Simulation summary

Rh2Sn in Pnma by DFT-r2SCAN => V/N 16 Å³ per atom [lab value: volume = 15.94 Å³/atom (diffraction)]
Cu3Zn in Pmmn by DFT-r2SCAN => V/N 12 Å³ per atom